First-principles data

compound  space group  system  functional  remark  result  measured
K₂YbMgBi₂  P-4m2, no. 115  -  r2SCAN+rVV10 shifted to the HSE06 gap  -  RI at 589 nm (polarization ⊥ c) 2.61; refractive index at 589 nm for light polarized along c 2.65  -
Ga7AlSb8  F-43m  Ga on Al's site, in the growth that favours it most  r2SCAN+rVV10 with HSE06 band edges  -  defect formation energy of the 0 charge state for EF at the valence band edge -0.05 eV  -
Ti₅HfCN₅  P3m1, no. 156  -  SevenNet-0 (machine-learned potential)  -  softest optical mode frequency at q = 0 (negative if unstable) 86.97 cm⁻¹  -
Ba₂Ag₃InAl₄  P-4m2, no. 115  -  r²SCAN  -  modulus of elasticity in shear 26.9 GPa; elastic modulus (E) 69.3 GPa; Poisson's ratio (μ) 0.29; D_calc 5.62 g/cm^3; incompressibility K 54.9 GPa; A^U 0.80  -
HfSnS₄  C2/m, no. 12  -  r2SCAN+rVV10  -  modulus of elasticity in shear 22.0 GPa; elastic modulus (E) 54.8 GPa; Poisson's ratio (μ) 0.24; D_calc 5.13 g/cm^3; incompressibility K 26.2 GPa; A^U 5.1  -
GdLu₃S₆  P2₁/m, no. 11  -  r²SCAN  -  C11 133 GPa; C12 37.1 GPa; C13 59.7 GPa; C22 143 GPa; C23 51.6 GPa; C33 148 GPa  -
TlCuSbSe₃  P2₁/m, no. 11  -  r2SCAN+rVV10  -  density of electronic states at εF 0.40 per eV per atom  -
Cd7HgTe8  P3m1  -  r²SCAN  -  effective mass of electrons 0.08 m₀  -
CsLiSeO₄  F-43m, no. 216  -  GGA-PBEsol  -  bulk elastic modulus 36 GPa  -
CaTa2O(P4O13)(P2O7)  C2/m  interstitial Ca  r2SCAN with HSE06 band edges  further charges may be stable  number of unpaired spins in charge state +2 0.00; number of unpaired spins in charge state +1 1  -
eulytite (bismuth orthosilicate)  -  -  an optimally tuned hybrid with spin-orbit coupling  -  calculated bandgap energy 5.57 eV  optical gap 4.35 eV (single crystal, transmission cut-off wavelength)
ZnBr₂ (zinc(II) bromide)  I4₁/acd, no. 142  selenium incorporated on the bromine sublattice (Se_{Br}), site 32g at 0.01 -0.0 0.88, in the growth that favours it most  r2SCAN+rVV10 with HSE06 band edges  -  formation energy (EF = Eg/2) 1.45 eV  -
Na₂In₂SiS₆  Cc, no. 9  -  revPBE+D3  -  ΔHf -0.90 eV per atom  -
NaMg₂AlS₄  I-42m, no. 121  -1.2% biaxial strain in the (100) plane  LMBJ  -  calculated bandgap energy 5.04 eV  -
InC₃Te  P-6m2, no. 187  -  HSE06  -  calculated lowest direct bandgap 0.11 eV  -
SmZrF₇  P2₁/c, no. 14  -  r²SCAN  -  frequency of the highest phonon mode 634 cm⁻¹; highest LO phonon frequency at Γ 634 cm⁻¹; average phonon wavenumber 258 cm⁻¹; Debye temperature from the mean phonon frequency 496 K; width of the largest phonon bandgap 98 cm⁻¹; zero-point energy (ZPE) 48.0 meV atom⁻¹  -